GFN1-xTB (tight binding) run on MoSe8W3 [P-6m2] finished: volume per atom = 19.0 Å^3/atom
r2SCAN+D3(BJ) run on Se7Sn2TeZr2 [Pm] finished: volume per atom = 27.1 Å^3/atom
r²SCAN run on CoTi3 [Cmcm] finished: volume per atom = 15.3 Å^3/atom
HSE12 run on KSbSr [P63/mmc] finished: volume per atom = 35.3 Å^3/atom
HSE06 run on bismuth niobate [C2/c], +1.5% (010) biaxial strain finished: volume per atom = 13.3 Å^3/atom; vs expt.: unstrained BiNbO4 (P-1): volume = 13.55 Å³/atom (diffraction)
r²SCAN run on As2BrClSr4 [P2/m], -1% (100) biaxial strain finished: volume per atom = 31.9 Å^3/atom
PET-OMat-S (machine-learned potential) run on ZrHfNbN3 [P3m1], -2.25% biaxial strain in the (0001) plane finished: volume per atom = 11.4 Å^3/atom
r²SCAN run on CuO8S2Zn [P21/c] finished: volume per atom = 11.5 Å^3/atom